DFT results

MnPd₅Au₆ in Immm by r2SCAN meta-GGA → E above hull 10 meV atom⁻¹, cohesive energy 3.89 eV per atom, density of states at the Fermi energy 0.32 per eV per atom, bare Sommerfeld coefficient 9.1 mJ/(mol K²), density ρ 15.12 g cm⁻³, ΔH_f (incl. SOC) -0.209 eV per atom
Ca2MgP2 in Cmc21 by r2SCAN meta-GGA → constant-volume heat capacity at 50 K 21.0 J/(mol K), constant-volume heat capacity at 100 K 63.0 J/(mol K), constant-volume heat capacity at 200 K 101.5 J/(mol K), constant-volume heat capacity at 298 K 113.0 J/(mol K), constant-volume heat capacity at 600 K 121.5 J/(mol K), constant-volume heat capacity at 1000 K 123.5 J/(mol K)
Ta₃AlB₈ in P6/mmm by r2SCAN, harmonic → upper edge divided by lower edge of the lowest-frequency gap in the r2SCAN phonon spectrum (set to 1 without a gap) 1.05, zero-point energy (r2SCAN) 89.7 meV atom⁻¹, vib. entropy (298 K, r2SCAN) 175 J/(mol K)
Y₆AsP₂S₃ in C2/m by r2SCAN meta-GGA → E above hull 4 meV atom⁻¹, cohesive energy 5.72 eV per atom, density of states at the Fermi energy 0.32 per eV per atom, bare Sommerfeld coefficient 9.0 mJ/(mol K²), density ρ 4.74 g cm⁻³
Sc₄CuAl₃ in P4/mmm by r2SCAN meta-GGA → E above hull 27 meV atom⁻¹, cohesive energy 4.27 eV per atom, density of states at the Fermi energy 0.58 per eV per atom, bare Sommerfeld coefficient 11.04 mJ/(mol K²), density ρ 3.59 g cm⁻³
CrCo₂Zn in P4/mmm by r2SCAN meta-GGA → E above hull 151 meV atom⁻¹, cohesive energy 3.49 eV per atom, density of states at the Fermi energy 0.57 per eV per atom, bare Sommerfeld coefficient 5.36 mJ/(mol K²), density ρ 8.42 g cm⁻³
LaBiO₃ in Pnma by r2SCAN meta-GGA → constant-volume heat capacity at 50 K 31.5 J/(mol K), constant-volume heat capacity at 100 K 61.5 J/(mol K), constant-volume heat capacity at 200 K 94.5 J/(mol K), constant-volume heat capacity at 298 K 108.5 J/(mol K), constant-volume heat capacity at 600 K 120.0 J/(mol K), constant-volume heat capacity at 1000 K 123.0 J/(mol K)
Cu₂SnS₃ (dicopper tin trisulfide) in Cmc2₁ by r2SCAN meta-GGA → E above hull 30 meV atom⁻¹, cohesive energy 3.73 eV per atom, density of states at the Fermi energy 0.003 per eV per atom, bare Sommerfeld coefficient 0.048 mJ/(mol K²), density ρ 4.73 g cm⁻³, ΔH_f (incl. SOC) -0.409 eV per atom [lab value: Cu2SnS3 (cubic, F-43m): density 4.68 g/cm³ (experimental, not X-ray); Cu2SnS3 (phase not stated): formation enthalpy -242.6 kJ/mol (298 K, EMF)]
ZrCu2In in Fm-3m by PET-OMAD-S (machine-learned potential) → lowest ω_opt(Γ) (< 0 if imaginary) 130.6 1/cm, α_V/3 (300 K) 14.26 ppm/°C, average Grüneisen parameter at 300 K 2.050, Cp (300 K) 98.48 J/(mol K), entropy S at T = 298.15 K 150.72 J/(mol K)
CaIrO3-type magnesium metagermanate (MgGeO3) by DFT (PBEsol) → lowest ω_opt(Γ) (< 0 if imaginary) 120.6 1/cm, α_V/3 (300 K) 11.95 ppm/°C, average Grüneisen parameter at 300 K 1.908, Cp (300 K) 93.75 J/(mol K), entropy S at T = 298.15 K 79.20 J/(mol K) [lab value: MgGeO3 (R-3): linear thermal expansion coefficient 7.77 10⁻⁶/K (333 K, X-ray powder diffraction); MgGeO3 (phase not stated): standard entropy 70.5 J/(mol K) (298 K)]
EuH₂ (europium(II) hydride) in Pnma by r2SCAN meta-GGA → constant-volume heat capacity at 50 K 14.7 J/(mol K), constant-volume heat capacity at 100 K 21.9 J/(mol K), constant-volume heat capacity at 200 K 29.7 J/(mol K), constant-volume heat capacity at 298 K 40.5 J/(mol K), constant-volume heat capacity at 600 K 60.9 J/(mol K), constant-volume heat capacity at 1000 K 69.0 J/(mol K)
Sc₂Ni₃Si in P6₃/mmc by r2SCAN meta-GGA → E above hull 0.0 meV atom⁻¹, cohesive energy 5.18 eV per atom, density of states at the Fermi energy 0.45 per eV per atom, bare Sommerfeld coefficient 6.42 mJ/(mol K²), density ρ 5.98 g cm⁻³
non-crystalline Te-Sn (10 at.% Sn, balance Te) by r2SCAN+rVV10 (remark: a learned potential made the glass) → vibrational contribution to the entropy at 300 K 6.29 k_B per atom, phonon zero-point energy 15.6 meV atom⁻¹
Ba₃HoRu₂O₉ in P6₃/mmc by r2SCAN meta-GGA → vibrational entropy at 50 K 38 J/(mol K), vibrational entropy at 100 K 117 J/(mol K), vibrational entropy at 200 K 262 J/(mol K), vibrational entropy at 298 K 375 J/(mol K), vibrational entropy at 600 K 609 J/(mol K), vibrational entropy at 1000 K 794 J/(mol K)
Y₂NiPd in Pmc2₁ by r2SCAN meta-GGA → E above hull 18 meV atom⁻¹, cohesive energy 4.88 eV per atom, density of states at the Fermi energy 0.71 per eV per atom, bare Sommerfeld coefficient 6.68 mJ/(mol K²), density ρ 6.72 g cm⁻³
pyrite-type ruthenium ditelluride (RuTe2) by DFT (PBEsol) → lowest ω_opt(Γ) (< 0 if imaginary) 100.2 1/cm, α_V/3 (300 K) 6.976 ppm/°C, average Grüneisen parameter at 300 K 1.544, Cp (300 K) 71.46 J/(mol K), entropy S at T = 298.15 K 96.87 J/(mol K) [lab value: heat capacity 72.42 J/(mol K) (powder, 298.15 K, adiabatic calorimetry), standard entropy 94.95 J/(mol K) (powder, 298.15 K, adiabatic calorimetry)]
MnFeCoSb in F-43m by r2SCAN meta-GGA → E above hull 242 meV atom⁻¹, cohesive energy 3.78 eV per atom, density of states at the Fermi energy 0.47 per eV per atom, bare Sommerfeld coefficient 4.40 mJ/(mol K²), density ρ 9.26 g cm⁻³, ΔH_f (incl. SOC) 0.019 eV per atom
Mn₃Si₂Te₆ (manganese silicon telluride) in P3̄1c by r2SCAN+rVV10 → vibrational entropy at 50 K 73 J/(mol K), vibrational entropy at 100 K 184 J/(mol K), vibrational entropy at 200 K 338 J/(mol K), vibrational entropy at 298 K 438 J/(mol K), vibrational entropy at 600 K 624 J/(mol K), vibrational entropy at 1000 K 762 J/(mol K)
AgCu₂InSe₄ in I4̄2m, on the lattice of AgCd2InSe4 by PBEsol+DMFT → Sommerfeld coefficient 21.160 mJ/(mol K²)
CaAlSn in P6₃/mmc by r2SCAN meta-GGA → E above hull 11 meV atom⁻¹, cohesive energy 3.47 eV per atom, density of states at the Fermi energy 0.11 per eV per atom, bare Sommerfeld coefficient 0.78 mJ/(mol K²), density ρ 3.96 g cm⁻³, ΔH_f (incl. SOC) -0.493 eV per atom
delafossite PdCoO2 in R-3m, +1.5% uniaxial strain along [0001], other dimensions held by PBEsol+DMFT → Sommerfeld coefficient 1.560 mJ/(mol K²) [lab value: unstrained PdCoO2 (R-3m): Sommerfeld coefficient 1.28 mJ/(mol K²)]
non-crystalline Ge₀.₁₃Se₀.₈₇ by r2SCAN+rVV10 (remark: a learned potential made the glass) → vibrational contribution to the entropy at 300 K 5.17 k_B per atom, phonon zero-point energy 26.1 meV atom⁻¹
Ca₃PtAl₃Ge₂ in P6̄2m by r2SCAN meta-GGA → E above hull 6 meV atom⁻¹, cohesive energy 4.19 eV per atom, density of states at the Fermi energy 0.31 per eV per atom, bare Sommerfeld coefficient 6.66 mJ/(mol K²), density ρ 4.94 g cm⁻³, ΔH_f (incl. SOC) -0.802 eV per atom
MnRuRhSi in F4̄3m by r2SCAN meta-GGA → E above hull 15 meV atom⁻¹, cohesive energy 5.55 eV per atom, density of states at the Fermi energy 0.34 per eV per atom, bare Sommerfeld coefficient 3.24 mJ/(mol K²), density ρ 9.20 g cm⁻³
Ni2Rh7 in P-31m by PBEsol+DMFT at 600 K with a fixed double counting → magnetic-ion share of the DMFT DOS at the gap edge where that share is smaller (0 if gapless or if a wide band sets the gap) 0.00 %, electronic heat capacity coefficient by DMFT 50.49 mJ/(mol K²)
CsIn₅S₈ in C2/m by r2SCAN meta-GGA → constant-volume heat capacity at 50 K 113 J/(mol K), constant-volume heat capacity at 100 K 211 J/(mol K), constant-volume heat capacity at 200 K 298 J/(mol K), constant-volume heat capacity at 298 K 325 J/(mol K), constant-volume heat capacity at 600 K 343 J/(mol K), constant-volume heat capacity at 1000 K 347 J/(mol K)
RhTi₄S₈ in C2/m by r2SCAN meta-GGA → E above hull 0.0 meV atom⁻¹, cohesive energy 5.11 eV per atom, density of states at the Fermi energy 0.46 per eV per atom, bare Sommerfeld coefficient 14.2 mJ/(mol K²), density ρ 3.96 g cm⁻³
La₄N₂S₃ in C2/c by r2SCAN meta-GGA → vibrational entropy at 50 K 29.7 J/(mol K), vibrational entropy at 100 K 93.6 J/(mol K), vibrational entropy at 200 K 201.6 J/(mol K), vibrational entropy at 298 K 278.1 J/(mol K), vibrational entropy at 600 K 426.6 J/(mol K), vibrational entropy at 1000 K 539.1 J/(mol K)
NiPtZnIn in F4̄3m by r2SCAN meta-GGA → E above hull 125 meV atom⁻¹, cohesive energy 3.88 eV per atom, density of states at the Fermi energy 0.46 per eV per atom, bare Sommerfeld coefficient 4.36 mJ/(mol K²), density ρ 12.13 g cm⁻³, ΔH_f (incl. SOC) -0.314 eV per atom
Fe₁₄AlSi in P4/mmm by r2SCAN meta-GGA → E above hull 11 meV atom⁻¹, cohesive energy 4.70 eV per atom, density of states at the Fermi energy 0.53 per eV per atom, bare Sommerfeld coefficient 20.0 mJ/(mol K²), density ρ 7.41 g cm⁻³
Ce₃Si₂ in P4/mbm by r2SCAN meta-GGA → cohesive energy 4.89 eV per atom, density of states at the Fermi energy 1.16 per eV per atom, bare Sommerfeld coefficient 13.65 mJ/(mol K²), density ρ 6.14 g cm⁻³ [lab value: density 5.979 g/cm³ (X-ray)]
ZnAlGaSe₄ in I4̄ by DFT (PBEsol) → ⟨ε_∞⟩ 7.241, α_V/3 (300 K) 8.012 ppm/°C, average Grüneisen parameter at 300 K 0.624, Cp (300 K) 163.10 J/(mol K), entropy S at T = 298.15 K 242.69 J/(mol K), mean long-wavelength refractive index 2.691